Computed values

Ni₃Fe (I4/mmm) by PET-OMat-S (machine-learned potential) => polycrystalline shear modulus in the Voigt-Reuss-Hill approximation 94.43 GPa, Young's modulus (Voigt–Reuss–Hill average) 238.8 GPa, single-crystal elastic constant C11 238.6 GPa, single-crystal elastic constant C12 133.8 GPa, single-crystal elastic constant C13 131.7 GPa, single-crystal elastic constant C33 250.9 GPa
RbTi₂Cl₈ (P1̄) by r2SCAN+U+rVV10 => average volume of rubidium atoms by Bader partitioning 29.1 Å³, average volume of titanium atoms by Bader partitioning 10.3 Å³, average volume of chlorine atoms by Bader partitioning 33.3 Å³
Tl (Im-3m) by LDA => average volume per atom 27.0 Å^3/atom [measured: volume = 29.25 Å³/atom (diffraction)]
Ba₂LaRuO₆ (R3̄), substitutional lutetium on the barium site (Lu_Ba), 1 of 6 replaced by r2SCAN+D3(BJ) (remark: not the ground state) => net spin magnetic moment per cell 8 Bohr magnetons, max. atomic spin moment m_s 1.699 Bohr magnetons
Li₂SO₄·H₂O (P2₁) by r2SCAN0 => average volume per atom 10.1 Å^3/atom [measured: volume = 10.33 Å³/atom (diffraction)]
CaAgAs (P6̄2m) by r2SCAN => heat of formation -0.90 eV per atom
K₆Si₂O₇ (P2₁/c), hydrogen interstitial defect (Hᵢ) by HSE06 => transition level (+1/-1) above E_v 3.48 eV, transition level (+1/-1) below E_c 1.77 eV
La₂BiSbO₈ (C2) by HSE06 => calculated band-gap energy 2.97 eV
ScCuGa₅ (P4/mmm) by r2SCAN => ρλ along the worst axis 13.6 ×10⁻¹⁶ Ω m²
SrMgPdGe2 (I-4m2) by r2SCAN => Re ε_r at 633 nm wavelength 2.9, imaginary relative permittivity (2nk) at 633 nm 13
perovskite gadolinium scandium oxide by Boltzmann equation in r2SCAN => proportion of the phonon thermal conductivity due to interband tunnelling at 300 K in r2SCAN 10.83 %, mean relative phonon linewidth at 300 K (r2SCAN) 2.9 %
NbNiRhCu (I4̄m2) by r2SCAN => elastic constant C11 277 GPa, elastic constant C12 193 GPa, elastic constant C13 194 GPa, elastic constant C33 317 GPa, elastic constant C44 105 GPa, elastic constant C66 139 GPa